Simulation summary

Li4CuTaO6 (C2) was studied in HSE06, where its calculated energy gap equals 2.94 eV.
Within HSE06, CaPdGe (Pnma) is found to have a calculated energy gap of 0.00 eV.
NpFrTe2 (P63/mmc, no. 194) was studied in r2SCAN+rVV10, where its calculated energy gap equals 0.68 eV.
Within HSE06, K2TeClF5 (P21/c, no. 14) is found to have a calculated energy gap of 6.08 eV.
PbSrNa2F6 (R3, no. 146) was studied in r²SCAN, where its calculated energy gap equals 5.26 eV.
Zn2PCl (I-42d) was studied in HSE06, where its calculated energy gap equals 2.95 eV.
CuCdGeO4 (P21/c) was studied in HSE06, where its calculated energy gap equals 3.31 eV.
Within HSE06, RhGaCoS4 (P4122, no. 91) is found to have a calculated energy gap of 0.73 eV.
manganous ferrite (R-3m, no. 166) was studied in r2SCAN+U+rVV10, where its calculated energy gap equals 0.98 eV. Measurements on MnFe2O4 (Fd-3m) find a band gap of 1.5 eV (nanostructure, 6 nm, diffuse reflectance).
Sn7Ge3PbSi (P3m1, no. 156) was studied in PBEsol+D3, where its calculated energy gap equals 0.00 eV.
Within HSE06+D3(BJ), SeAt (P-1, no. 2) is found to have a calculated energy gap of 1.46 eV.
GaAl6P3As4 (R3m, no. 160) was studied in PBE0, where its calculated energy gap equals 2.58 eV.
Within optB88-vdW, ordered Ga0.5Al0.5P0.75Sb0.25 (R3m, no. 160) ([0001]–[1-100] shear strain: +6.75%) (remark: doubtful: the gap is so narrow that the bands may be crossed or inverted) is found to have a calculated energy gap of 0.11 eV.
Ag2GeSeS2 (Cmc21, no. 36) was studied in DD-r2SCANH with spin-orbit coupling, where its calculated energy gap equals 1.55 eV.
Within HSE06, Si4GeC3 (P-43m, no. 215) (biaxially strained by -0.8% in the (001) plane) is found to have a calculated energy gap of 0.00 eV.
Within r²SCAN, AuPd3Ca2Si4 (P-4m2, no. 115) is found to have a calculated energy gap of 0.00 eV.
Ac2PuN4 (I4/mmm) was studied in HSE06, where its calculated energy gap equals 0.67 eV.
RhGeSb (P21/c) was studied in r²SCAN, where its calculated energy gap equals 0.00 eV.
Within r2SCAN+rVV10, NbSe2Cl2 (P-1, no. 2) is found to have a calculated energy gap of 1.17 eV.
Within GW (G0W0 from r2SCAN), β-YF3-type samarium trifluoride (remark: 4f levels left out) is found to have a calculated energy gap of 12.13 eV.
Ba4LaTi5O15 (C2/m) was studied in HSE06, where its calculated energy gap equals 0.00 eV.
A sheet of Pd2CrO6 (C2/m, no. 12) (thickness 1 layer) was studied in r2SCAN+rVV10, where its calculated energy gap equals 0.00 eV.
Cd2La2SbPO2 (P4mm, no. 99) was studied in HSE06, where its calculated energy gap equals 1.40 eV.
The (110) surface of CrPd3Au (C2/c) (8.6 Å film) was studied in HSE06 (remark: not the ground state), where its calculated energy gap equals 0.00 eV.